First-principles data

Calculations on Ag7Co3 in C2/m with PET-OMat-S (machine-learned potential) yield a lowest ω_opt(Γ) (< 0 if imaginary) of 38.79 cm^-1. With r2SCAN, we obtain for Sr2PdZnAl6 in R-3 a DOS at E_F of 0.20 per eV per atom. With r2SCAN+rVV10, we obtain for HgTl4OSe in P21/m an average volume per atom of 27.7 Å³ per atom. Calculations on a Sr3MnSi2O8(11-20) slab in P-3m1 (2 O termination above Sr3MnSi2O4) with r2SCAN+U yield an on-site magnetic moment μ of the outermost Mn atoms of 3.84 μB. With r2SCAN+rVV10, we obtain for CsNdCdTe3 in Cmcm a stiffness matrix element C44 of 6.3 GPa, a stiffness matrix element C55 of 17.1 GPa and a stiffness matrix element C66 of 15.0 GPa. Calculations on a random substitutional alloy of Y6W0.75Te0.25O12 in R-3 with r2SCAN yield an average volume per atom of 13.5 Å³ per atom. Calculations on HfSnGe2O8 in Imm2 with PBEsol yield an E_f of -2.12 eV/atom. With r2SCAN+rVV10, we obtain for AgCuInGaSe4 in I-4 a number of electrons in occupied 4d states per Ag atom of 9.8, a centroid of the occupied Ag 4d PDOS (E_VBM = 0) of -3.63 eV, a number of electrons in occupied 3d states per Cu atom of 9.8, a centroid of the occupied Cu 3d PDOS (E_VBM = 0) of -1.67 eV, a number of electrons in occupied 5s states per In atom of 1.0 and a centroid of the occupied In 5s PDOS (E_VBM = 0) of -6.57 eV. Calculations on Ge43Te33Se24 glass with r2SCAN (remark: a learned potential made the glass) yield a total dielectric constant (electronic + ionic) of 21.124. Calculations on GaRuO4 in Cmmm with r2SCAN yield a weighted surface energy γ̄ (Wulff shape) of 0.852 J/m^2, a percentage of total facet area from the dominant form in the equilibrium morphology of 59 %, a degree of flatness of the equilibrium particle shape of 2.94 and an equilibrium crystal shape (ECS) elongation of 1.13. With r2SCAN+rVV10, we obtain for FeRuS2 in P-4m2 a number of electrons in occupied 3d states per Fe atom of 6.7, a barycentre of the filled part of the Fe 3d band referenced to the Fermi energy of -2.93 eV, a number of electrons in occupied 4d states per Ru atom of 7.2, a barycentre of the filled part of the Ru 4d band referenced to the Fermi energy of -3.34 eV, a number of electrons in occupied 3p states per S atom of 4.3 and a barycentre of the filled part of the S 3p band referenced to the Fermi energy of -5.41 eV. Calculations on YNiAl4 in P21/m with r2SCAN yield a mean density of states in a window of roughly ±0.4 eV centred on E_F of 0.292 states/eV per atom. Calculations on LiNpSbS4 in Imma with r2SCAN+rVV10 yield a m_e* along b of 5.1 m_e, an electron effective mass along the c axis of 8.5 m_e and an electron m* (∥ a) of 18 m_e. With r2SCAN, we obtain for the (11-20) surface of C40 VSi2 in P6422 a surface energy σ of 2.22 J/m^2. Calculations on rubidium tetrafluoroborate in Pnma with r2SCAN yield a wavenumber of the highest-lying longitudinal polar phonon of 1170 cm^-1. Calculations on AuZnIn in F-43m with r2SCAN yield a wavelength of the dip in R(λ) of 480 nm and a reflectivity at the bottom of the spectral dip of 56 %. Calculations on CsYTiSe4 in P21/m with r2SCAN with spin–orbit coupling yield a r2SCAN band gap with spin-orbit coupling of 1.94 eV. Calculations on the 121Sb Mössbauer spectrum of SrPd5Sb2 in Immm with r2SCAN yield an isomer shift (IS) at the Sb site relative to InSb of 1.58 mm/s, an electric quadrupole interaction parameter eQV_zz for antimony of -6.80 mm/s, an EFG V_zz (Sb) of 15.5 ×10²¹ V/m² and an EFG asymmetry parameter η at the Sb site of 0.84. Calculations on MgRhAl11 in C2/m with r2SCAN yield a Rh 4d contribution to N(E_F) in states per eV per Rh atom of 0.37 and an Al 3p contribution to N(E_F) in states per eV per Al atom of 0.24. Calculations on Ti2Sn3S7Se3 in P3m1 (uniaxially strained by -0.75% along [11-20]) with PET-OMAD-S+D3(BJ) (machine-learned potential) (remark: doubtful) yield a lowest ω_opt(Γ) (< 0 if imaginary) of 20.43 cm^-1. Calculations on Tl3BiI4Br2 in C2 with r2SCAN shifted to the HSE06 gap with spin–orbit coupling yield a theoretical energy difference ΔE (absorption onset minus band gap) of 0.13 eV, a direct absorption onset at α = 10 μm⁻¹ of 2.34 eV, an α_dir(589 nm) of 2.6 per μm and a theoretical maximum power conversion efficiency of a 0.5 μm thick solar cell from direct absorption of 23.1 %. With r2SCAN+rVV10, we obtain for SrLa2Te3 in P-3m1 an E_f of -1.89 eV/atom. With HSE06+D3(BJ), we obtain for a neutral nitrogen self-interstitial in H2HgNCl in Pmma (supercell size: 40 atoms) a theoretical occupied-unoccupied gap of 2.509 eV, a net μ_spin per cell of 1 μB and a largest local magnetic moment (spin contribution) of 0.343 μB. Calculations on SnBi in P4/nmm with r2SCAN+rVV10 yield a wavelength of the dip in R(λ) of 540 nm and a reflectivity at the bottom of the spectral dip of 62 %. With r2SCAN, we obtain for ZrCr3 in R-3m a G of 56.6 GPa, an E-modulus of 139 GPa, a Poisson's coefficient ν of 0.23, a density of 6.30 g/cm3, a hydrostatic bulk modulus of 84.1 GPa and a universal elastic anisotropy index of 0.56. With PBEsol, we obtain for TiPd2O6 in P-31m a VRH shear modulus G of 105.8 GPa, a Hill-averaged Young's modulus of 274.2 GPa, a single-crystal elastic constant C11 of 394.9 GPa, a single-crystal elastic constant C12 of 174.1 GPa and a single-crystal elastic constant C13 of 176.4 GPa. With r2SCAN with spin–orbit coupling, we obtain for electrons in InAlTe2 in I4/mcm (remark: The undoped crystal's own electrons and holes change the coefficient by 10 μV/K or more up to 10¹⁹ per cm³ at 300 K, up to 10¹⁹ at 600 K and up to 10²⁰ at 900 K, and the second set's often at heavier doping and lower temperature too. Those values, of which some even have their sign reversed, hang on the gap, and on giving electrons and holes the same relaxation time. r2SCAN usually makes a gap too narrow. HSE06 gives these bands a gap of 0.18 eV) a maximum power factor per unit relaxation time (PF/τ) at 300 K of 3.7 ×10¹⁰ W/(m K² s), a maximum power factor per unit relaxation time (PF/τ) at 600 K of 12 ×10¹⁰ W/(m K² s) and a maximum power factor per unit relaxation time (PF/τ) at 900 K of 22 ×10¹⁰ W/(m K² s). Calculations on chloroaniline in Pnma with r2SCAN+rVV10 yield an E_f of -0.10 eV/atom. Calculations on amorphous Ge33Sb17S28Te22 with r2SCAN with HSE06's shift (remark: a learned potential made the glass) yield an index of refraction (n) for 1550 nm light of 3.993. With r2SCAN, we obtain for ZrPdPtZn in I-4m2 (remark: metallic, and in good metals electrons carry most of the heat) an electronic thermal conductivity κ_e at 300 K estimated using the Wiedemann-Franz law of 17 W m⁻¹ K⁻¹, a Pugh's ratio B/G of 3.52, a longitudinal sound velocity of 4.51 km/s, a shear wave velocity of 2.05 km/s, a Debye velocity of 2.31 km/s, a Debye temperature T_D of 272 K and a theoretical minimum κ_L of 0.75 W m⁻¹ K⁻¹. Calculations on inverse perovskite Ba3PbO in Pm-3m with r2SCAN+rVV10 yield an average volume per atom of 32.4 Å³ per atom. As measured, it has a volume of 32.54 Å³/atom (diffraction). Calculations on Sr2Mn2O5 in Pbam with r2SCAN+U yield an avg. Bader vol. (Sr) of 15.4 Å^3, an avg. Bader vol. (Mn) of 9.3 Å^3 and an avg. Bader vol. (O) of 12.8 Å^3.